First-principles data

Task: estimate the a test of r2SCAN+U's magnetic order (no splitting calculated) result for huntite-type GdFe<sub>3</sub>(BO<sub>3</sub>)<sub>4</sub>.
Answer: HSE06 mean altermagnetic band splitting 0.000 eV

Task: estimate the rSCAN result for carobbiite (KF) ((001) plane strained biaxially by +2%, remaining dimensions unchanged).
Answer: computed energy band gap 6.66 eV
Experimentally, unstrained KF (rocksalt, Fm-3m) has a band gap of 10.9 eV (80 K, direct, Γ15(3/2)-Γ1 interband threshold, optical absorption).

Q: What does DFT (r2SCAN) give for CaAg2Al3 [P6/mmm]?
A: The width of the hyperbolic energy window is 0.00 eV, the C* is 3, the L* is 81, the CIELAB a* is 2, the CIE 1976 colour parameter b* is 2 and the lowest principal plasma energy is 5.42 eV.

Q: What does r2SCAN+rVV10 give for Zr4PdAl [I422]?
A: The volume is 20.3 Å³ per atom.

Q: What does DFT-PBEsol give for ordered Mg<sub>0.5</sub>Zn<sub>0.5</sub>O [No. 160] (uniaxial strain ∥ [11-20]: +0.75%)?
A: The mean lateral strain ε<sub>lat</sub> is -0.272 %.

Q: What does r2SCAN+D4 give for As<sub>8</sub>O<sub>13</sub> [No. 31]?
A: The volume is 15.9 Å³ per atom.

Task: estimate the hybrid DFT (HSE06) result for Cs<sub>2</sub>AuInBr<sub>6</sub> [No. 225].
Answer: computed energy band gap 0.00 eV

Q: What does PET-OMAD-S (machine-learned potential) give for fcc Ca?
A: The Voigt–Reuss–Hill shear modulus is 8.32 GPa, the Young's modulus (Voigt–Reuss–Hill average) is 21.58 GPa, the elastic stiffness coefficient c<sub>11</sub> is 22.20 GPa, the elastic stiffness coefficient c<sub>12</sub> is 15.45 GPa, the elastic stiffness coefficient c<sub>44</sub> is 14.99 GPa and the Voigt-Reuss-Hill Poisson ratio ν<sub>VRH</sub> is 0.297.
When it is measured, the shear modulus is 8 GPa, the Young's modulus is 19.61 GPa (298 K), the C11 is 22.8 GPa (single crystal), the C12 is 18 GPa, the C44 is 14 GPa (single crystal) and the Poisson's ratio is 0.31 (348 K).

Task: estimate the r2SCAN+U result for olivine FePO4 [Pnma].
Answer: largest local moment 3.97 μB, magnetization 0.00 T and E(lowest non-FM order) − E(FM) -56 meV per magnetic atom
When it is measured, the ordered moment is 4.15 μB (for Fe, at 2 K, by neutron diffraction, on a powder).

Q: What does r2SCANh give for CaCdO2 [I41/amd]?
A: The computed E<sub>g</sub>^dir is 3.44 eV, the calculated density is 5.78 g cm⁻³ and the energy relative to the most stable decomposition products is -1 meV/atom.
As measured, Cd0.5Ca0.5O (alloy, Fm-3m) has an optical gap of 2.83 eV.

Q: What does HSE06@PBE give for the ordered Si<sub>0.5</sub>Ge<sub>0.5</sub>O<sub>2</sub> (110) surface [No. 109] (8.6 Å thick)?
A: The computed smallest direct gap is 4.957 eV.

Task: estimate the hybrid DFT (HSE06) result for ZrO<sub>2</sub> [No. 113].
Answer: computed energy band gap 4.89 eV
Experiment gives ZrO2 (phase not stated) a band gap of 5.8 eV.

Q: What does PET-MAD-S 1.6+D3(BJ) (machine-learned potential) give for ordered Mg<sub>0.5</sub>Zn<sub>0.5</sub>Se [No. 156] (ε<sub>biax</sub> = +1% in the (0001) plane)?
A: The volume is 24.4 Å³ per atom.

Q: What does DFT (r2SCAN) give for Na3NbS4 [I-43m]?
A: The volume is 22.8 Å³ per atom.

Task: estimate the DFT (r2SCAN) result for Li2Si [R-3m].
Answer: energy relative to the most stable decomposition products 34 meV/atom

Q: What does DFT (r2SCAN) give for Sc<sub>3</sub>NiSi<sub>3</sub> [No. 12]?
A: The volume is 16.7 Å³ per atom.

Task: estimate the DFT-PBEsol result for hexagonal close-packed Mg.
Answer: bulk modulus B<sub>0</sub> 37 GPa
Measurements on Mg (P63/mmc) find a bulk modulus of 35.4 GPa (300 K).

Task: estimate the hybrid DFT (HSE06) result for IrPS [P213].
Answer: computed energy band gap 2.71 eV

Task: estimate the r2SCAN+rVV10 result for MoReSe<sub>4</sub> [No. 8] (remark: doubtful: it includes the strain energy of another functional's geometry).
Answer: formation energy from the elements -0.46 eV per atom

Q: What does DFT-PBEsol give for a neutral N vacancy (site 1 of 3) in Hf4TiC2N3 [Cm] (30-atom cell, from the pure elements)?
A: The E<sub>form</sub> is 3.29 eV.

Q: What does DFT (r2SCAN) give for L12 Mn<sub>3</sub>Sb?
A: The calculated density is 7.31 g cm⁻³, the energy relative to the most stable decomposition products is 57 meV/atom, the cohesive energy (E<sub>coh</sub>) is 3.13 eV per atom and the D(E<sub>F</sub>) is 0.75 per eV per atom.

Task: estimate the DFT (r2SCAN) result for NbNiP [No. 62].
Answer: calculated density 7.86 g cm⁻³, energy relative to the most stable decomposition products -33 meV/atom, cohesive energy (E<sub>coh</sub>) 5.74 eV per atom and D(E<sub>F</sub>) 0.17 per eV per atom

Task: estimate the hybrid DFT (HSE06) result for GaAlP<sub>2</sub>N<sub>4</sub> [No. 1].
Answer: volume 13.1 Å³ per atom

Q: What does r2SCAN+rVV10 give for NaBa2Pt [P3m1]?
A: The calculated density is 4.36 g cm⁻³, the cohesive energy (E<sub>coh</sub>) is 3.36 eV per atom and the D(E<sub>F</sub>) is 0.587 per eV per atom.

Q: What does r2SCAN+U+rVV10 give for Na<sub>6</sub>VBr<sub>8</sub> [No. 225]?
A: The calculated density is 3.44 g cm⁻³ and the energy relative to the most stable decomposition products is 8 meV/atom.

Task: estimate the GW (G0W0@LDA) result for ordered In<sub>0.5</sub>Al<sub>0.5</sub>P [No. 115] (uniaxial strain ∥ [100]: -3.6%).
Answer: computed energy band gap 1.97 eV
In experiments on In0.5Al0.5P (alloy, F-43m), the smallest direct gap is 2.61 eV (film, 6e+17 carriers per cm³, p-type cladding layer in laser structure, photoreflectance).

Q: What does DFT-PBE give for MoS<sub>2</sub> [No. 8]?
A: The formation energy from the elements is -0.78 eV per atom.
As measured, MoS2 (P63/mmc) has a formation enthalpy of -276 kJ/mol.

Q: What does DFT (r2SCAN) give for Ce<sub>3</sub>Tl [No. 221]?
A: The calculated density is 8.79 g cm⁻³, the energy relative to the most stable decomposition products is -19 meV/atom and the cohesive energy (E<sub>coh</sub>) is 3.77 eV per atom.

Q: What does bond-order (force field) give for zinc-blende CdSe [No. 216]?
A: The volume is 27.6 Å³ per atom.
Experiment gives CdSe (P63mc) a volume of 28.05 Å³/atom (diffraction).

Task: estimate the r2SCAN+rVV10 result for NaSn2S [R-3m].
Answer: calculated density 4.02 g cm⁻³, energy relative to the most stable decomposition products 57 meV/atom, cohesive energy (E<sub>coh</sub>) 3.38 eV per atom and D(E<sub>F</sub>) 0.02 per eV per atom

Q: What does DFT-PBE give for B1 PbSe?
A: The volume is 30.7 Å³ per atom.
In experiments on it, the volume is 28.45 Å³/atom (120 K, diffraction).

Q: What does PBEsol with the coupling to phonons give for Ba<sub>2</sub>CuS<sub>2</sub>Cl<sub>2</sub> [No. 139]?
A: The Sommerfeld coefficient is 3.43 mJ/(mol K²).